Fe2SiO4 in Pnma, element: Fe by harmonic phonons (r²SCAN+U, with PBEsol+U's Born charges) → high-to-low edge ratio of the lowest vibrational band gap in r2SCAN with a Hubbard U correction (1 if no gap exists) 1.39, zero-point vibrational energy (ZPVE) calculated with r2SCAN+U 76.1 meV per atom, vibrational contribution to the entropy at T = 298 K from r2SCAN with a Hubbard U correction 124.6 J/(mol K), phonon heat capacity at 298 K in the harmonic approximation (r2SCAN+U) 126.0 J/(mol K), Fe-projected mean phonon frequency from r2SCAN+U 198 1/cm, average force constant of iron (r²SCAN+U) 156 N/m [lab value: standard entropy = 148.32 J/(mol K) (298 K), heat capacity = 132.9 J/(mol K) (298.15 K, evaluated table of thermochemical data)]
monoclinic Na₂CuGaO₄ in P2/m, element: Ga by r²SCAN+U, harmonic → high-to-low edge ratio of the lowest vibrational band gap in r2SCAN with a Hubbard U correction (1 if no gap exists) 1, zero-point vibrational energy (ZPVE) calculated with r2SCAN+U 61.1 meV per atom, vibrational contribution to the entropy at T = 298 K from r2SCAN with a Hubbard U correction 161.6 J/(mol K), Ga-projected mean phonon frequency from r2SCAN+U 217 1/cm, average force constant of gallium (r²SCAN+U) 270 N/m, one-dimensional root-mean-square displacement of gallium at 0 K from r2SCAN+U 0.04 angstrom
rhombohedral La₂ZnNiO₆ in R3̄ by r²SCAN+U, harmonic → high-to-low edge ratio of the lowest vibrational band gap in r2SCAN with a Hubbard U correction (1 if no gap exists) 1.03, zero-point vibrational energy (ZPVE) calculated with r2SCAN+U 59.0 meV per atom, vibrational contribution to the entropy at T = 298 K from r2SCAN with a Hubbard U correction 217 J/(mol K)
monoclinic Ba₁₅CaCu₈O₂₄ in C2 by harmonic phonons (r²SCAN+U, with PBEsol+U's Born charges) → high-to-low edge ratio of the lowest vibrational band gap in r2SCAN with a Hubbard U correction (1 if no gap exists) 1, zero-point vibrational energy (ZPVE) calculated with r2SCAN+U 42.8 meV per atom, vibrational contribution to the entropy at T = 298 K from r2SCAN with a Hubbard U correction 1354 J/(mol K), phonon heat capacity at 298 K in the harmonic approximation (r2SCAN+U) 1061 J/(mol K)